HSE06 run on C3H2AgN3O3 [P21/c] finished: theoretical E_gap = 3.50 eV
HSE06 run on SrCaCuSb2 [Cmc21] finished: theoretical E_gap = 0.00 eV
r²SCAN run on Y5SnGe2 [I4/mcm] finished: theoretical E_gap = 0.00 eV
HSE06 run on Pt3Cd2Cu [P-3m1] finished: theoretical E_gap = 0.00 eV
r2SCAN+rVV10+SOC run on FeGa2Si [P63/mmc], -1.2% (0001) biaxial strain finished: theoretical E_gap = 0.00 eV
r2SCAN+rVV10 run on C3H10ClNO3 [P212121] finished: theoretical E_gap = 5.62 eV
HSE06 run on ZrGeF6 [P2/c] finished: theoretical E_gap = 5.80 eV
HSE06 run on AcRuO4Cl [C2/m] finished: theoretical E_gap = 2.35 eV
HSE06 run on TiFe2Ni9 [P4/mmm] finished: theoretical E_gap = 0.00 eV
HSE06 run on Cs3Sr2SnBr9 [P-3m1] finished: theoretical E_gap = 4.11 eV
HSE06 run on C8H9NO6 [P-1] finished: theoretical E_gap = 3.83 eV
r2SCAN50 run on LuScGe2O7 [C2] finished: theoretical E_gap = 9.38 eV
HSE06 run on SrPaMo2O8 [I-4] finished: theoretical E_gap = 1.39 eV
DD-RSH-CAM run on K2NaRhH6 [P-3m1] finished: theoretical E_gap = 6.40 eV
HSE06 run on SrCuSb [P63/mmc] finished: theoretical E_gap = 0.40 eV
LDA+SOC run on ScSb2 [I4/mcm] finished: theoretical E_gap = 0.00 eV
HSE06 run on SrYAuSe3 [C2/m] finished: theoretical E_gap = 0.58 eV
r²SCAN run on ordered Cd0.75Zn0.25O [P-43m], +1% (110) biaxial strain, out-of-plane dimension fixed finished: theoretical E_gap = 0.19 eV; vs experiment: unstrained Cd0.75Zn0.25O (alloy, Fm-3m): optical gap = 2.8 eV
HSE06 run on ErAuSn [P63mc] (remark: 4f levels left out) finished: theoretical E_gap = 0.00 eV
r²SCAN run on BaRhNbO6 [C2] finished: theoretical E_gap = 0.57 eV
HSE06 run on (010)-oriented PuNiC2 surface [Amm2], 4.5-Å-thick slab finished: theoretical E_gap = 0.00 eV
HISS run on CoCuAl2 [Pmc21] (remark: doubtful) finished: theoretical E_gap = 0.00 eV
HSE06 run on Ca3Al2P4 [C2/c] finished: theoretical E_gap = 1.93 eV
r²SCAN run on YSc4Rh5 [P4/mmm] finished: theoretical E_gap = 0.00 eV
HSE06 run on BaSrZrTaO6 [P4/nmm], shear strain of +2.25% between the [001] and [110] directions finished: theoretical E_gap = 0.00 eV
HSE06 run on SrCuOSe [P63mc] finished: theoretical E_gap = 0.00 eV
HSE06 run on Ca4Al6O13 [I-43m] finished: theoretical E_gap = 5.56 eV
LAK run on YTl2BiS4 [P2/m] finished: theoretical E_gap = 1.50 eV
r²SCAN run on Sc4CSeS2 [P-1], +1.2% (001) biaxial strain finished: theoretical E_gap = 0.00 eV
HSE06 run on RbAuTeSe2 [C2/c] finished: theoretical E_gap = 1.73 eV
HSE06 run on Hf2Ta2CN2 [Imm2] finished: theoretical E_gap = 0.00 eV
r²SCAN run on InCu2Bi [Pm], under 8 GPa pressure finished: theoretical E_gap = 0.00 eV